Computed values

Task: estimate the r2SCAN+D3(BJ) result for C10H6Tl2F4N4 (C2/m) (at 2 GPa).
Answer: theoretical band gap 1.94 eV

Task: estimate the r2SCAN result for PdRhO2 (R-3m).
Answer: theoretical band gap 0.00 eV
Experiment gives PdRhO2 (R-3m) a band gap of 0 eV (metallic, no gap).